As measured, SrB4O7 (orthorhombic Pmn21) has an optical gap of 10.33 eV (optical absorption edge). With HSE06, we obtain for SrB4O7 (strontium tetraborate) (space group P2_12_12, orthorhombic) a calculated band gap of 9.19 eV.
With HSE06, we obtain for Ta2NbSi2 (space group P4/mbm, tetragonal) a lowest optical phonon at the zone centre (negative if imaginary) of 65.48 cm⁻¹.
Calculations on B2BrI5 (space group Pm, monoclinic) (under an applied pressure of 6 GPa) with B1WC yield a calculated smallest direct gap of 2.898 eV.
Calculations on Mo2O5 (molybdenum pentoxide) (space group Pc, monoclinic) with r²SCAN+U (remark: not an altermagnet) yield a spin polarisation of a current along its best direction of 0.00 %, a largest altermagnetic splitting of 0.00 eV and a mean altermagnetic splitting of 0.000 eV.
With r²SCAN+rVV10, we obtain for amorphous 57.5In2O3-42.5SiO2 (mol%) (remark: a learned potential made the glass) a density of 5.75 g/cm³.
With r²SCAN+U+rVV10 shifted to the HSE06 gap, we obtain for Cr2O5 (dichromium pentoxide) (space group Cmcm, orthorhombic) an onset of direct absorption at 1 per μm of 3.18 eV, a calculated onset above band gap of 0.13 eV, an onset of direct absorption at 10 per μm of 3.22 eV, a direct absorption at 589 nm of 0.00 per μm and an efficiency of an ideal solar cell 0.5 μm thick by direct absorption of 2.8 %.
Calculations on the (1 0 0) Cd2HgTe3 surface (space group Pmn2_1, orthorhombic) (film thickness 6.9 Å) with PBEsol yield a surface electron affinity of 3.89 eV.
Calculations on ScMgZrCu (space group P4mm, tetragonal) with r2SCAN yield a magnetisation of 0.049 T and a spin polarisation at Fermi level of -28 %.
With rev-vdW-DF2, we obtain for the (1 1 0) ZrTaRu surface (space group I4mm, tetragonal) (film thickness 11.3 Å) a work function of 4.25 eV.
With r²SCAN+D3(BJ), we obtain for InTe2 (space group Pa-3, cubic) a volume of 33.7 Å³ per atom.
Calculations on BaMgAg2 (space group R-3m) with r2SCAN yield an interband ε2 (0.5 eV) of 38, an interband ε2 (0.75 eV) of 30, an interband ε2 (1 eV) of 26, an interband ε2 (1.25 eV) of 18, an interband ε2 (1.5 eV) of 15 and an interband ε2 (2 eV) of 6.2.
Calculations on Au3InTiTe4 (space group P-43m, cubic) with r²SCAN+rVV10 yield an energy above hull of 205 meV/atom, a cohesive energy of 3.42 eV/atom, a density of 7.54 g/cm³ and a formation energy with spin-orbit coupling of -0.184 eV/atom.